Calculated properties

Calculations on CdSe (P63/mmc) with MS2 yield a calculated minimum vertical band gap of 0.325 eV. Experimentally, CdSe (P63mc) has a band gap of 1.8 eV (0 K).

Calculations on Ba₂TaN₃ (#15) with r2SCAN+rVV10 with independent particles and HSE06's gap yield an electronic contribution to the relative permittivity at the independent-particle level of 5.65, a reciprocal dispersive power of 12.4, a polarization anisotropy of the absorption onset of 0.20 eV, a maximum theoretical power conversion efficiency (PCE) of a solar absorber layer 500 nm thick of 3.9 % and a linear absorption coefficient at a wavelength of 589 nm of 0.00 per μm.

With PET-OMAD-S (machine-learned potential), we obtain for GaBSb2 (P-4m2) a shear modulus (VRH average) of 38.17 GPa, a Hill Young's modulus E_H of 96.72 GPa, an elastic tensor component C11 of 125.2 GPa, an elastic tensor component C12 of 28.55 GPa, an elastic tensor component C13 of 50.78 GPa and an elastic tensor component C33 of 113.1 GPa.

With r2SCAN+rVV10, we obtain for CaB₂S₄ (#82) a formation energy per atom of -1.01 eV per atom.

Calculations on RhHg₂ (#139) with r2SCAN meta-GGA yield a density of 14.83 g/cm³, a formation energy with respect to competing phases of 202 meV per atom, a cohesive energy (E_coh) of 1.98 eV per atom and a total density of states (TDOS) at E_F of 0.37 per eV per atom.

Calculations on ordered Zr₀.₂₅Hf₀.₇₅N (#221) with GGA-PBEsol yield a lowest q = 0 optical phonon frequency ν_opt (minus sign if imaginary) of 146.0 cm-1, a total EPC strength λ of 0.698 and an average distance an electron travels between collisions at 300 K of 6.100 nm.

Calculations on BN (boron nitride) (#187) (at 3 GPa) with rev-vdW-DF2 yield a volume change of -6.434 %.

With DFT-LDA, we obtain for Pb₂ScTaO₆ (lead scandium tantalum oxide) (#25) a calculated electronic band gap of 2.45 eV.

Calculations on Li3PdGa (R3m) with GGA-PBEsol yield a mean atomic volume of 14.3 Å3/atom.

With DFT-LDA, we obtain for B1 rubidium bromide a bulk modulus K of 18 GPa. In the lab, it shows a bulk modulus of 13.8 GPa.

With GW (G0W0 from LDA), we obtain for rock-salt calcium monosulfide (at 2 GPa) a calculated electronic band gap of 4.03 eV. In experiments on CaS (Fm-3m) at ambient pressure, the band gap is 4.43 eV.

Calculations on CsGaI3 (R-3m) with r2SCAN+rVV10 yield a magnetic moment of 0.00 μ_B/atom.

With r2SCAN meta-GGA, we obtain for GeF₂ (germanium(II) fluoride) (#19) a Fröhlich α_e of 6.58, a Fröhlich α_h of 8.36, a mode-averaged longitudinal polar-optical phonon energy of 36 meV, an electronic dielectric constant used for the polaron calculation of 2.89 and a static dielectric constant used in the polaron calculation of 20.1.

Calculations on MgTiB₄ (#191) with r2SCAN meta-GGA yield a density of 3.52 g/cm³, a formation energy with respect to competing phases of 24 meV per atom, a cohesive energy (E_coh) of 5.82 eV per atom and a total density of states (TDOS) at E_F of 0.13 per eV per atom.

Calculations on Ti₂SnO₆ (#12) with r2SCAN meta-GGA yield a density of 4.90 g/cm³, a formation energy with respect to competing phases of 55 meV per atom and a cohesive energy (E_coh) of 6.08 eV per atom.

Calculations on KNb₄O₅F (#123) with r2SCAN meta-GGA yield a density of 5.83 g/cm³, a formation energy with respect to competing phases of -25 meV per atom, a cohesive energy (E_coh) of 6.33 eV per atom and a total density of states (TDOS) at E_F of 0.18 per eV per atom.

Calculations on PtPS (P21/c) with HSEsol yield a calculated direct band gap of 2.20 eV, a density of 8.33 g/cm³ and a formation energy with respect to competing phases of 32 meV per atom.

Calculations on Ni₂In₃Sn (#42) with r2SCAN meta-GGA yield a density of 8.73 g/cm³, a cohesive energy (E_coh) of 3.42 eV per atom and a total density of states (TDOS) at E_F of 0.47 per eV per atom.

Calculations on TlBa2NbO6 (R-3) with HSE06 hybrid DFT yield a mean atomic volume of 14.8 Å3/atom.

With r2SCAN meta-GGA, we obtain for CsWAsO₆ (#149) a calculated electronic band gap of 2.17 eV.

Calculations on Na₃YBr₆ (sodium yttrium bromide) (#12) with r2SCAN+rVV10 yield a shear modulus of 9.5 GPa and an E of 23.6 GPa.

With GGA-PBEsol, we obtain for AgZnPO₄ (silver zinc phosphate) (#82) (remark: without LO-TO splitting) a highest phonon wavenumber at q = 0 (without LO–TO splitting) of 975 cm-1.

Calculations on ZrCl4 (P2/c) with r2SCAN+D4 yield a density of 2.74 g/cm³ and a formation energy with respect to competing phases of -448 meV per atom. In experiments on ZrCl4 (P2/c), the density is 2.8 g/cm³ (298 K).

Calculations on Cs₂SnTeS₂ (#12) with DD-RSH-CAM with spin-orbit coupling yield a calculated electronic band gap of 3.78 eV.

With GGA-PBEsol, we obtain for CaF2-type nickel disilicide a length of lattice vector a of 5.390 Å, a density of 4.872 g/cm³, an average distance from each atom to its closest neighbor of 2.334 Å, a shortest Si–neighbor distance in the first coordination shell of 2.334 Å and a d_max from Si to its first coordination shell of 2.334 Å. In experiments on it, a = 5.393 Å (CaF2 type) and the density is 4.83 g/cm³.

With r2SCAN meta-GGA, we obtain for MgTaO₃F (#38) a magnetic moment of 0.00 μ_B/atom.

Calculations on the (112) facet of Ta₂Si (ditantalum silicide) (#140) with r2SCAN meta-GGA yield a surface energy per unit area of 2.66 J m-2.

Calculations on Sr2ClF3 (Pn-3m) with GGA-PBEsol yield a mean atomic volume of 19.5 Å3/atom.

With r2SCAN+D3(BJ), we obtain for rock-salt potassium fluoride a mean atomic volume of 18.4 Å3/atom. Measurements on KF (Fm-3m) find a volume of 19.11 Å³/atom (diffraction).

Calculations on NaNbO₂F₂ (#14) with r2SCAN meta-GGA yield a density of 3.88 g/cm³, a formation energy with respect to competing phases of -28 meV per atom and a cohesive energy (E_coh) of 5.58 eV per atom.

With PET-MAD-S 1.6 (machine-learned potential), we obtain for CsCl-type RuGa (+1% biaxial strain in the (110) plane) (remark: without LO-TO splitting) a highest phonon wavenumber at q = 0 (without LO–TO splitting) of 217 cm-1.

Calculations on Al (aluminium) (at 5 GPa) with GGA-PBEsol yield a bulk modulus K of 104 GPa. Measurements on Al (Fm-3m) at ambient pressure find a bulk modulus of 76 GPa (polycrystal, average value).